DFT results

1. Li2CuAs in P63/mmc: DFT-LDA theoretical band gap 0.0 eV
2. monoclinic AlGaO3: hybrid DFT (HSE06) theoretical band gap 5.2 eV [experiment: AlGaO3 (alloy, R-3c): band gap = 6.45 eV (film, XPS energy-loss onset)]
3. wurtzite zinc(II) sulfide, +1% biaxial strain in the (0001) plane: revPBE+D3(BJ) theoretical band gap 2.6 eV [experiment: unstrained ZnS (2H, P63mc): band gap = 3.91 eV (2 K, gap at Gamma)]
4. ordered CaBr1.5Cl0.5 in No. 6, +2.4% uniaxial strain along [001]: DFT (PBEsol) theoretical band gap 4.5 eV
5. diantimony trioxide in No. 45: r2SCAN+rVV10 theoretical band gap 2.4 eV [experiment: Sb2O3 (senarmontite, Fd-3m): band gap = 4.2 eV]
6. matlockite-type strontium fluoride chloride in No. 129: DD-r2SCANH with spin-orbit coupling theoretical band gap 9.2 eV
7. CuGaSeTe in Cc, +2% biaxial strain in the (100) plane: DFT (PBE) (remark: doubtful: the gap is so narrow that the bands may be crossed or inverted) theoretical band gap 0.1 eV [experiment: CuGaSeTe (I-42d): band gap = 1.4 eV (film, optical transmittance and reflectance)]
8. ordered Hf0.5Zr0.5N in No. 12: optB86b-vdW theoretical band gap 0.0 eV
9. Ru3PdGe2Si2 in No. 6: DFT (PBE) theoretical band gap 0.0 eV
10. Cs3SiS3 in No. 12: hybrid DFT (HSE06) theoretical band gap 3.4 eV
11. LaTiNbO6 in Cc: DD-r2SCANH with spin-orbit coupling theoretical band gap 5.7 eV
12. niobium(IV) carbide in No. 187: DFT (PBEsol) theoretical band gap 0.0 eV [experiment: NbC (NaCl type, Fm-3m): band gap = 0 eV (a metal, no gap)]
13. WTiSi in No. 156: DFT (r2SCAN) theoretical band gap 0.0 eV
14. Cr2SeS2 in No. 2: DFT (r2SCAN) theoretical band gap 0.5 eV
15. δ-TiH2 in Fm-3m, +2% biaxial strain in the (001) plane, other dimensions held: DFT (PBEsol) theoretical band gap 0.0 eV [experiment: unstrained TiH2 (Fm-3m): band gap = 0 eV (metallic, no gap)]
16. WNbTaS6 in No. 8, freestanding sheet, 1 layer: PBE+D3(BJ) (remark: doubtful: the gap is so narrow that the bands may be crossed or inverted) theoretical band gap 0.1 eV